Simulation summary

Within r2SCAN, NaMnH3 (Pm-3m) is found to have a largest atomic magnetic moment of 3.22 μ_B, a saturation magnetization of 0.97 T, an absolute value of the spin polarization at EF of 53 % and an energy gain of the FM state over the most stable alternative spin configuration of 40 meV per magnetic atom.
Within PBEsol, CdAl2S4 (Fd-3m, no. 227) (constrained to the ZnAl2S4 lattice) is found to have a calculated energy gap of 2.51 eV. In the lab, unstrained CdAl2S4 (I-4) shows a band gap of 3.94 eV (single crystal, 85 K, transmittance and reflectance).
Within PBE0, ZnAu(CN)3 (Aem2, no. 39) is found to have an electronic band gap at the PBE0 level of 5.37 eV.
delafossite YCuO2 (R-3m, no. 166) was studied in r2SCAN, where its ρ_calc equals 5.00 g/cm³, its energy above the convex hull of competing phases equals 19 meV per atom and its E_coh equals 6.02 eV per atom.
Within r2SCAN+rVV10, LaAcBiI5 (C2/m, no. 12) is found to have a ΔEf of -1.59 eV per atom.
Within VASP (PBEsol with hybrid band edges), gallium-doped silicon with a dopant concentration of 10^20 cm⁻³, grown at 1200 °C under a hydrogen partial pressure of 10^−2 bar and subsequently annealed at 375 °C is found to have a common logarithm of the number of holes per cubic centimeter of 20.00, an acceptor level measured from the valence-band edge of 0.0431 eV, a log10 of the solid solubility limit in atoms/cm³ of 20.04 and a thermodynamic supersaturation of -0.0254 eV.
Within r2SCAN, Li3SrAg2 (P6/mmm) is found to have a ΔEf of -0.16 eV per atom.
Within LDA, Li2MgPb (Fm-3m, no. 225) (remark: without LO-TO splitting) is found to have a highest Γ-point phonon frequency of 323 cm⁻¹.